Computed values

formula  symmetry  system  theory  remark  result  experiment
amorphous Ti0.7Ba0.3O1.46N0.16 on GaN  -  -  dielectric-dependent PBE0  a learned potential made the glass  computed band-gap energy of the gate insulator 4.652 eV  -
Cs3KPu2Br9  P-1, No. 2  -  r²SCAN+U  -  occupation n_5p per Cs atom 6.0; barycentre of the filled part of the Cs 5p band referenced to the Fermi energy -10.24 eV; occupation n_3p per K atom 6.0; barycentre of the filled part of the K 3p band referenced to the Fermi energy -14.86 eV; occupation n_6d per Pu atom 1.7; occupation n_5f per Pu atom 5.6  -
Y3ZnC3  Pmma, No. 51  -  r²SCAN+rVV10  -  mean atomic volume 18 Å^3/atom  -
Li2VO2(PO4)  Pna21  holes  HSE06 + spin-orbit coupling  The holes are so heavy that they may hop rather than move in bands, which the calculation assumes  peak τ-scaled power factor σS²/τ at room temperature 8.9 ×10¹⁰ W/(m K² s); peak τ-scaled power factor σS²/τ at 600 K 9.3 ×10¹⁰ W/(m K² s); peak τ-scaled power factor σS²/τ at 900 K 9.7 ×10¹⁰ W/(m K² s)  -
CaMn2Ge2  I4/mmm, No. 139  -  r²SCAN + spin-orbit coupling  -  magnetocrystalline anisotropy K 0.67 MJ/m³; magnetic anisotropy energy (MAE) 0.20 meV per magnetic atom  -
SrCaMnTe3  Cmcm, No. 63  -  r²SCAN+rVV10  -  net magnetic moment μ 0.0 Bohr magnetons per atom  -
CaMgSn  Pnma, No. 62  n-type conduction  HSE06 + spin-orbit coupling  -  900 K Seebeck coefficient when doped to 1e+18 carriers per cubic centimeter -45 μV K⁻¹; 900 K Seebeck coefficient when doped to 1e+19 carriers per cubic centimeter -50 μV K⁻¹; 900 K Seebeck coefficient when doped to 1e+20 carriers per cubic centimeter -95 μV K⁻¹; 900 K Seebeck coefficient when doped to 1e+21 carriers per cubic centimeter -106 μV K⁻¹  -
palmierite-type barium orthovanadate  -  -  r²SCAN  -  computed energy gap 4.2 eV  band gap = 3.8 eV (powder, diffuse reflectance)
Rb3KSe2  P-4m2, No. 115  -  r²SCAN  -  harmonic mean of the directional hole effective masses 2.659 m₀  -
TbNiAl  P-62m, No. 189  -  r²SCAN  -  maximum phonon energy 40 meV  -
Ba0.5Sr0.5Hf0.75Ti0.25O3/Pb0.5Ba0.5SnO3 heterojunction, (001) orientation, at the in-plane lattice constant of Pb0.5Ba0.5SnO3  -  -  a dielectric-dependent hybrid + spin-orbit coupling  this method failed a lab check: barrier for electrons  ΔE_c (second layer relative to the first layer) -1.415 eV  -
La4Zr3O12  P1, No. 1  N_O defect, 1a site at (0.66, 0.49, 0.18)  r²SCAN with HSE06 band edges  -  number of unpaired spins in charge state +3 0.00; number of unpaired spins in charge state +2 1; number of unpaired spins in charge state -1 0.00  -